At the r²SCAN+rVV10 level, tetragonal thallium indium ditelluride [I4/mcm] shows a Bader partial charge averaged over Tl sites of 0.50 e, a Bader partial charge averaged over In sites of 0.82 e and a Bader partial charge averaged over Te sites of -0.66 e.
At the r²SCAN shifted to the HSE06 gap level, Pb2RuF8 [C2/m] shows a n(0) of 1.73, an electronic contribution to the dielectric constant of 2.99, an index of refraction at 589 nm of 1.76, a zero-frequency electronic birefringence Δn(0) of 0.053, an optical anisotropy Δn (589 nm) of 0.061 and an energy at which direct absorption first reaches 1 per micrometre of 3.94 eV.
According to r²SCAN+rVV10, CuIn3P2Te2 [P-4m2] has a D_calc of 5.46 g/cm^3, an energy above the convex hull of competing phases of 12 meV atom⁻¹ and an E_coh of 3.35 eV atom⁻¹.
According to DFT-r2SCAN, In4MoRh5 [P4/mmm] has a Drude plasma frequency of 4.75 eV, a root-mean-square Fermi velocity of 5.57 ×10⁵ m/s, a ρ0λ product of 13.4 ×10⁻¹⁶ Ω m², a minimum plasma energy ħω_p of 4.69 eV, a maximum Drude plasma frequency of 4.87 eV and a resistivity scaling figure of merit ρλ for the best axis of 13.1 ×10⁻¹⁶ Ω m².
At the PBEsol+DMFT level, BaNiSi [P4/nmm] shows a max. long-lived d moment (PM state) of 0.064 Bohr magnetons, a largest equal-time local magnetic moment of any d shell of 0.979 Bohr magnetons and a m*/m_band of 1.101.
According to DFT-HSE06, La on Zr's site in amorphous Zr2Al2O7 (mean over sites) (remark: this method missed its lab check; a learned potential made the glass; only 3 of 6 sites gave a value) has a vertical charge transition level above the VBM, charge 0 to -1 of 3.01 eV and an energy separation from the vertical 0 → -1 level up to the conduction band edge of 2.18 eV.
At the PET-OMat-S (machine-learned potential) level, cadmium oxide [Fm-3m] shows an incompressibility of 123 GPa. Measurements on CdO (Fm-3m) find a bulk modulus of 147 GPa (powder, high-pressure X-ray diffraction).
According to r²SCAN+U, Ag2F8GaNi [P2/m] has an average electron effective mass of 6.80 mₑ.
At the DFT-r2SCAN level, O6Pd2Sr3 [C2/c] shows an average volume of strontium atoms by Bader partitioning of 16.2 Å^3, an average volume of palladium atoms by Bader partitioning of 13.9 Å^3 and an average volume of oxygen atoms by Bader partitioning of 13.1 Å^3.
According to r²SCAN + spin-orbit coupling, Ta2OTe4Br10 [P-1] has a spin-orbit-induced spin splitting in the valence band of 0.00 meV, a spin-splitting parameter α of the valence band of 0.00 eV Å, a spin-orbit-induced spin splitting in the conduction band of 0.00 meV and a linear spin-splitting coefficient of the conduction band of 0.00 eV Å.
At the DFT-r2SCAN level, Rh2Ga9 [P21/c] shows a Drude plasma frequency of 3.31 eV, a root-mean-square Fermi velocity of 5.50 ×10⁵ m/s, a ρ0λ product of 26.8 ×10⁻¹⁶ Ω m², a minimum plasma energy ħω_p of 2.60 eV, a maximum Drude plasma frequency of 3.90 eV and a resistivity scaling figure of merit ρλ for the best axis of 20.8 ×10⁻¹⁶ Ω m².
At the DFT-r2SCAN level, α-cristobalite germania (+3% biaxial strain in the (110) plane) shows an εzz (z normal to the (110) plane) of -1.555 %.
According to r²SCAN+rVV10, CdTc2O8 [P-3m1] has an energy above the convex hull of 0.0 meV atom⁻¹, an E_coh of 4.89 eV atom⁻¹ and a D_calc of 4.46 g/cm^3.
At the DFT-r2SCAN level, Cr2IrPt [Pmm2] shows a Drude plasma frequency of 3.72 eV, a root-mean-square Fermi velocity of 3.29 ×10⁵ m/s, a ρ0λ product of 13.0 ×10⁻¹⁶ Ω m², a minimum plasma energy ħω_p of 3.39 eV, a maximum Drude plasma frequency of 3.94 eV and a resistivity scaling figure of merit ρλ for the best axis of 11.6 ×10⁻¹⁶ Ω m².
According to PET-OMat-S (machine-learned potential), CaGaSSb [R3m] has an arithmetic mean of the Voigt and Reuss shear moduli of 10.52 GPa, a Young's modulus E in the Hill approximation of 28.94 GPa, an elastic stiffness coefficient c11 of 62.48 GPa, an elastic stiffness coefficient c12 of 28.82 GPa, an elastic stiffness coefficient c13 of 26.42 GPa and an elastic stiffness coefficient c33 of 59.59 GPa.
According to DFT-r2SCAN, Li14Mn2Se9 [P-3] has an effective hole mass parallel to the ab plane of 4.2 mₑ and a mh* (∥ c) of 1.2 mₑ.
According to vdW-DF2, BaAuP [I41md] (remark: doubtful: this method may have relaxed the cell to another structure than the given one) has a cell volume per atom of 29.7 Å³ per atom.
According to HSE06 + spin-orbit coupling, hole-type charge carriers in yttrium pyrosilicate [P21/m] has a thermopower at 900 K for a doping level of 1e+18 cm⁻³ of 806 μV K⁻¹, a thermopower at 900 K for a doping level of 1e+19 cm⁻³ of 608 μV K⁻¹, a thermopower at 900 K for a doping level of 1e+20 cm⁻³ of 410 μV K⁻¹ and a thermopower at 900 K for a doping level of 1e+21 cm⁻³ of 217 μV K⁻¹.
At the r²SCAN+rVV10 shifted to the HSE06 gap level, C3H10N2O2 [Pna21] shows a real part of the refractive index for E ∥ a at 589 nm of 1.55, a nb(589 nm) of 1.47 and a c-axis refractive index at 589 nm of 1.57.
At the DFT-r2SCAN level, BLa2Ru2Si2 [C2/m] shows a reflectivity (450 nm) of 43 %, a reflectivity (550 nm) of 46 %, a reflectivity (633 nm) of 42 % and a reflectivity (650 nm) of 41 %.
At the r²SCAN + spin-orbit coupling level, electrons in BaCdAsF [P4/nmm] shows a maximum power factor per unit relaxation time (PF/τ) for Seebeck magnitudes ≥ 100 μV/K at 900 K of 17 ×10¹⁰ W/(m K² s).
According to DFT-HSE06, La10Bi8O27 [P1] has a computed minimum direct energy gap of 2.31 eV, a computed electronic band gap Eg with SOC included of 2.19 eV, a D_calc of 7.10 g/cm^3 and an energy above the convex hull of competing phases of 6 meV atom⁻¹.
At the DFT-r2SCAN level, Cu4Li2S3 [C2/m] shows a hole effective mass along [010] of 0.20 mₑ, a hole effective mass along a direction 2° from [10−1] of 1.7 mₑ and a hole effective mass along a direction 24° from [101] of 2.0 mₑ.
According to r²SCAN-L, CoMnSnTi [F-43m] has an E_form of -0.22 eV atom⁻¹.